Formula & Space group & System & experiment & Method & Volume per atom [Å³/atom] \\
\hline
Ba$_{5}$Hg$_{2}$O$_{2}$Sb$_{4}$ & C2/m & - & - & r²SCAN+rVV10 & 29.2 \\
Zr2NbSnS8 & P2/m & - & - & BEEF-vdW & 24.1 \\
strontium calcium gold arsenide (SrCaAuAs) & F$\bar{4}$3m & - & - & DFT-r2SCAN & 25.7 \\
LaIr2 & Fd-3m & - & volume 18.92 Å³/atom (diffraction) & rMS-RPBEl & 18.7 \\
CaHfBi$_{2}$ intermetallic & R$\bar{3}$m & - & - & r²SCAN+rVV10 & 29.3 \\
ordered Mg$_{0.5}$Zn$_{0.5}$Te$_{0.5}$Se$_{0.5}$ & R3m & - & - & DFT-r2SCAN & 27.6 \\
ScFeC2 & Amm2 & +1.6% biaxial strain in the (001) plane & - & MACE-MPA-0 (machine-learned potential) & 10.8 \\
ordered Sn$_{0.25}$Ge$_{0.75}$O$_{2}$ & C2/m & +1% axial strain in the [100] direction & - & rigid-ion Morse (force field) & 10.0 \\
Mn3Ir & I4/mmm & +2.4% biaxial strain in the (001) plane & - & MACE-MPA-0 (machine-learned potential) & 12.6 \\
hafnium palladium antimonide (Hf$_{3}$Pd$_{4}$Sb$_{4}$) & I$\bar{4}$2m & - & - & DFT-r2SCAN & 22.6 \\
DyCu2In & Fm-3m & - & volume 17.91 Å³/atom (diffraction) & DFT-r2SCAN & 17.7 \\
Ca$_{2}$RhPd intermetallic & P4/mmm & - & - & DFT-r2SCAN & 20.4 \\
Zr2Pt3In2 & R-3m & - & - & DFT-HSE06 & 20.0 \\
ZnSnP2 & P-4m2 & +2% biaxial strain in the (001) plane & - & MACE-MPA-0 (machine-learned potential) & 23.8 \\
tantalum niobium carbide (Ta$_{4}$NbC$_{4}$) & I4/m & - & - & DFT-r2SCAN & 12.2 \\
Li4OCl2 & I4/mmm & - & - & PBEsol+D3 & 12.8 \\
InGa3Sb4 & P-43m & - & - & r²SCAN+rVV10 & 29.9 \\
Ta$_{4}$Mo$_{3}$ intermetallic & P6/mmm & - & - & DFT-PBEsol & 17.1 \\
NiLi & Pm-3m & - & - & MS2 & 10.5 \\
γ-Ba$_{4}$O$_{9}$Ta$_{2}$ & P6$_{3}$/m & at 8 GPa & Ba4O9Ta2 (P63/m) at ambient pressure: volume 17.83 Å³/atom (diffraction) & MACE-MPA-0+D3(BJ) (machine-learned potential) & 16.5 \\
FeRhAl$_{2}$ intermetallic & P4/mmm & - & - & DFT-r2SCAN & 12.9 \\
zinc indium aluminum oxide (Zn$_{4}$InAlO$_{7}$) & P6$_{3}$/mmc & -2.4% axial strain in the [1$\bar{1}$00] direction & - & DFT-PBEsol & 11.4 \\
Zr$_{3}$RhCu$_{2}$Al$_{3}$ intermetallic & P$\bar{6}$2m & - & - & DFT-r2SCAN & 16.8 \\
Hf$_{5}$Sn$_{3}$ intermetallic & P6$_{3}$/mcm & - & volume 21.79 Å³/atom (diffraction) & DFT (LDA) & 20.7 \\